First-principles data

We ran PET-OMat-S (machine-learned potential) on LaMnIn5 [P4/mmm] (-0.5% biaxial strain parallel to (100)) and found that its energy relative to the unstrained structure is 0.434 meV atom⁻¹ and its mean in-plane stress (negative in compression) is -0.554 GPa.

When YPd2Ga2 [I4/mmm] is calculated with DFT (r2SCAN), the ΔE_f is -0.8 eV per atom.

We ran DFT-LDA on Ti4RuCu [P4/mmm] and found that its ΔE_f is -0.3 eV per atom.

When the point defect Eu_Si in amorphous silicon-nitrogen-oxygen (40 at.% Si, 40 at.% N and 20 at.% O) is calculated with hybrid DFT (HSE06) (remark: this method missed its lab check in oxides; a learned potential made the glass), the standard deviation over sites of the vertical charge transition level above the VBM, charge -1 to -2 is 0.45 eV and the standard deviation over sites of the vertical charge transition level above the VBM, charge -2 to -1 is 0.49 eV.

When pyrochlore yttrium dititanate is calculated with DFT (r2SCAN), the elastic tensor component C11 is 362 GPa, the elastic tensor component C12 is 124 GPa and the elastic tensor component C44 is 105 GPa. When Y2Ti2O7 (Fd-3m) is measured, the C11 is 329.5 GPa (single crystal, resonant ultrasound spectroscopy) and the C44 is 97.2 GPa (at room temperature, by resonant ultrasound spectroscopy, on a single crystal).

When Sr2CuAu4Si3 [P-4m2] is calculated with DFT (r2SCAN), the average Bader charge of Sr is 1.43 e, the average Bader charge of Cu is 0.13 e, the average Bader charge of Au is -1.03 e and the average Bader charge of Si is 0.37 e.

When KBa2P5 [Cmc21] is calculated with r²SCAN+rVV10, the conduction-band density-of-states effective mass is 1.2 m_0, the effective density of states for electrons at T = 300 K is 3.4e+19 per cm³, the E_CB2 − E_CB1 is 0.22 eV, the hole effective mass is 0.76 m_0, the m_dh* is 1.1 m_0 and the N_v at 300 K is 3.1e+19 per cm³.

When HfTiN2I2 [P2/c] is calculated with rev-vdW-DF2, the atomic volume is 22 Å³/atom.

We ran r²SCAN+rVV10 on the nickel subsulfide (21-31)/disilicon dinitride oxide (110) interface (remark: this method failed a lab check: work of separation) and found that its separation work is 0.697 J/m^2.

We ran DFT (r2SCAN) on YCuAuSi2 [I-4m2] and found that its elastic tensor component C11 is 205 GPa, its elastic tensor component C12 is 64.9 GPa, its elastic tensor component C13 is 94.9 GPa, its elastic tensor component C33 is 230 GPa, its elastic tensor component C44 is 82.9 GPa and its elastic tensor component C66 is 48.7 GPa.

When RbZrP2Se7 [C2] is calculated with r²SCAN+rVV10, the nearest-neighbour P–Se distance is 2.21 angstrom, the nearest-neighbour Zr–Se distance is 2.69 angstrom and the nearest-neighbour Rb–Se distance is 3.55 angstrom.

We ran r²SCAN+U on W2O2(PO4)(P2O7) [P-1] and found that its N_v at 300 K is 3.9e+20 per cm³, its valence-band separation E_v1 − E_v2 within the VBM spin channel is 0.06 eV and its magnitude of the VBM offset between spin channels is 1.97 eV.